Measured properties

[lab-measured] Y2Ru2O7 (Fd-3m, 88 atoms per cell, X-ray powder diffraction): cell volume = 1043 Å³
[lab-measured] Ag3CuS2 (tetragonal jalpaite, I41/amd, 48 atoms per cell, powder, 300 K, diffraction): cell volume = 881.5 Å³
[lab-measured] HoNiSb (F-43m, Z = 4, powder): cell volume = 245.5 Å³
[lab-measured] BaB6 (simple cubic CsCl structure, Pm-3m, Z = 1): cell volume = 77.8 Å³